First-principles data

compound & space group & case & theory & remark & result & experiment \\
\hline
Ca$_{2}$YWO$_{6}$ (calcium yttrium tungsten oxide) & P2$_{1}$/c & - & r2SCAN+U & - & electric field gradient (EFG) V$_{zz}$ at tungsten nuclei 13.5 ×10²¹ V/m²; EFG asymmetry parameter η at the W site 0.74 & - \\
YAuGa & Imm2 & - & r2SCAN meta-GGA & - & electric field gradient (EFG) V$_{zz}$ at gallium nuclei 5.63 ×10²¹ V/m²; EFG asymmetry parameter η at the Ga site 0.02; Ga quadrupolar coupling constant C$_{Q}$ (absolute value) 23.3 MHz; frequency of the uppermost Ga NQR line 11.6 MHz & - \\
K$_{2}$Cd$_{2}$TeO$_{6}$ & C2/m & - & r2SCAN meta-GGA & - & electric field gradient (EFG) V$_{zz}$ at potassium nuclei -3.78 ×10²¹ V/m²; EFG asymmetry parameter η at the K site 0.58; K quadrupolar coupling constant C$_{Q}$ (absolute value) 5.50 MHz; frequency of the uppermost K NQR line 2.90 MHz; electric field gradient (EFG) V$_{zz}$ at cadmium nuclei 8.82 ×10²¹ V/m²; EFG asymmetry parameter η at the Cd site 0.13 & - \\
3C-carborundum & F-43m & - & HSEsol & - & Debye temperature 1190 K & Debye temperature 1200 K (3C) \\
MnPd7 & Fm-3m & - & r2SCAN meta-GGA & - & n(Mn 3d) per atom summed over filled states 5.4; centroid of the occupied Mn 3d PDOS (E$_{F}$ = 0) -3.03 eV; n(Pd 4d) per atom summed over filled states 9.3; centroid of the occupied Pd 4d PDOS (E$_{F}$ = 0) -2.65 eV & - \\
intermetallic TaW$_{5}$ & C2/m & - & r2SCAN meta-GGA & - & optical absorption per unit volume of a small spherical particle in water between 400 and 700 nm 11 μm²/μm³; optical absorption per unit volume of a small spherical particle in water between 700 and 1350 nm 4.5 μm²/μm³ & - \\
C$_{13}$H$_{13}$ClN$_{2}$O & P-1 & - & r2SCAN+rVV10 & - & average Bader volume of C 10.2 Å3; average Bader volume of H 4.8 Å3; average Bader volume of O 19.8 Å3; average Bader volume of N 14.9 Å3; average Bader volume of Cl 33.7 Å3 & - \\
MnSb$_{2}$S$_{4}$ & C2/m & - & r2SCAN+rVV10 & - & atomic volume 25.3 Å3/atom & MnSb2S4 (Pnma): volume 22.45 Å³/atom (diffraction) \\
LiCeHf$_{2}$N$_{4}$ (lithium cerium hafnium nitride) & Cmcm & - & r2SCAN meta-GGA & - & m(Ce) 0.70 Bohr magnetons & - \\
Sr$_{9}$Tl$_{4}$H (strontium thallium hydride) & I4/m & - & r2SCAN meta-GGA & - & optical absorption per unit volume of a small spherical particle in water between 400 and 700 nm 30 μm²/μm³; optical absorption per unit volume of a small spherical particle in water between 700 and 1350 nm 6.9 μm²/μm³ & - \\
Zr2Nb & P4/nmm & - & r2SCAN meta-GGA & - & net magnetic moment μ 0.00 Bohr magnetons per atom & - \\
Bi2Se2S & R-3m & - & HSE06 with spin-orbit coupling & - & offset of the lowest direct bandgap above the fundamental bandgap (HSE06 hybrid functional with spin–orbit interaction) 0.00 eV; E$_{g}$(HSE06) − E$_{g}$(HSE06+SOC) 0.65 eV & - \\
MgZn3Se4 & I-42m & - & r2SCAN meta-GGA & - & mean onsite force constant of the magnesium atoms 103 N/m; mean onsite force constant of the zinc atoms 96 N/m; mean onsite force constant of the selenium atoms 132 N/m & - \\
MgV$_{8}$O$_{20}$ (magnesium vanadium oxide) & Pm & - & HSE06 hybrid DFT & - & computed band-gap energy 0.98 eV & - \\
Cu7S4 & Pnma & - & r2SCAN meta-GGA & - & average interband ε₂ between 800 and 2500 nm 4.6 & - \\
Y2ScGa3O9 & P63cm & (11-20) surface & r2SCAN meta-GGA & - & surface ionization potential (IP) 6.32 eV & - \\
Ca$_{3}$Cu$_{2}$O$_{4}$F$_{2}$ & I4/mmm & - & r2SCAN meta-GGA & - & energy above hull (E$_{hull}$) 68 meV per atom; cohesive energy (E$_{coh}$) 5.02 eV per atom; ρ 4.30 g cm⁻³ & - \\
ThSiSe & I4/mmm & - & r2SCAN meta-GGA & - & centroid of the occupied Se 4p PDOS (E$_{F}$ = 0) -3.62 eV & - \\
Hf$_{2}$Ge (hafnium germanide) & I4/mcm & +4.5% [100] uniaxial strain & DFT (PBEsol) & - & Drude plasma energy ħω_p averaged over directions 3.584 eV; orientation-averaged ρλ product 19.09 10⁻¹⁶ Ω m²; energy relative to the unstrained structure 24.44 meV per atom; uniaxial normal stress (compression negative) 9.032 GPa & - \\
full-Heusler Ru$_{2}$VGa & - & - & r2SCAN meta-GGA & - & atomic volume 13.3 Å3/atom & - \\
ordered MgSe$_{0.75}$S$_{0.25}$ & Pmn2$_{1}$ & native Mg interstitial, in the growth environment that most promotes this defect & r2SCAN+rVV10 with HSE06 band edges & further charges may be stable & defect formation enthalpy with the Fermi energy at midgap 0.20 eV & - \\
film of Sb$_{3}$Pt on Al$_{2}$O$_{3}$ & - & - & r2SCAN with HSE06 band edges & a learned potential made the glass; doubtful & hole barrier height 3.672 eV & - \\
BaMg4Ag2 & P42/mnm & - & r2SCAN meta-GGA & - & Mg quadrupolar coupling constant C$_{Q}$ (absolute value) 4.44 MHz; frequency of the uppermost Mg NQR line 1.29 MHz; electric field gradient (EFG) V$_{zz}$ at silver nuclei 9.32 ×10²¹ V/m²; EFG asymmetry parameter η at the Ag site 0.08 & - \\
La$_{2}$ZnNiO$_{6}$ (lanthanum zinc nickel oxide) & R-3 & T = 300 K & r2SCAN+U & - & median mean free path of heat-carrying phonons 3.5 nm; median group velocity of heat-carrying phonons 2.3 km s⁻¹; median lifetime of heat-carrying phonons 1.8 ps & - \\
CoVO4 & P43 & - & r2SCAN+U & - & ρ 5.16 g cm⁻³; ΔE vs. competing phases 70 meV per atom & - \\
intermetallic VW$_{4}$Cr$_{5}$ & P4/mmm & - & r2SCAN meta-GGA & - & absolute value of the spin moment μ$_{S}$ at the V site (SOC included) 1.10 Bohr magnetons; net spin magnetisation including spin-orbit coupling 0.98 μB per formula unit & - \\
Tl$_{2}$SnI$_{4}$ (thallium tin iodide) & Cmmm & - & r2SCAN+rVV10 shifted to the HSE06 gap & - & RI at 589 nm (along a) 2.56; n$_{b}$(589 nm) 2.54; refractive index n$_{c}$ at 589 nm 2.58 & - \\
SnSbO$_{2}$Br & Cmcm & - & r2SCAN meta-GGA & - & electric field gradient (EFG) V$_{zz}$ at oxygen nuclei -3.75 ×10²¹ V/m²; EFG asymmetry parameter η at the O site 0.92; O quadrupolar coupling constant C$_{Q}$ (absolute value) 2.32 MHz; frequency of the uppermost O NQR line 0.622 MHz; electric field gradient (EFG) V$_{zz}$ at bromine nuclei 6.22 ×10²¹ V/m²; EFG asymmetry parameter η at the Br site 0.11 & - \\
BaSr3S4 & Cmmm & - & r2SCAN+rVV10 & - & F$_{vib}$(50 K) 28 meV per atom; F$_{vib}$(100 K) 24 meV per atom; F$_{vib}$(200 K) 4 meV per atom; F$_{vib}$(298 K) -27 meV per atom; F$_{vib}$(600 K) -166 meV per atom; F$_{vib}$(1000 K) -410 meV per atom & - \\
YSc$_{5}$N$_{6}$ (yttrium scandium nitride) & P2/m & - & DFT (PBEsol) & - & unit-cell parameter a 5.565 Å; lattice parameter b 3.212 Å; unit-cell parameter c 7.864 Å; ρ 4.699 g cm⁻³; nearest-neighbor distance averaged over all atoms 2.240 Å; lattice parameter β (conventional cell) 90.02 ° & - \\
Rh2HfSn & I4/mmm & - & r2SCAN meta-GGA & - & optical absorption per unit volume of a small spherical particle in water between 400 and 700 nm 9.9 μm²/μm³; optical absorption per unit volume of a small spherical particle in water between 700 and 1350 nm 3.5 μm²/μm³ & - \\
GdNi5Si3 & Pnma & - & r2SCAN meta-GGA & - & mean net atomic charge of Gd from Bader analysis 1.57 e; mean net atomic charge of Ni from Bader analysis -0.40 e; mean net atomic charge of Si from Bader analysis 0.14 e & - \\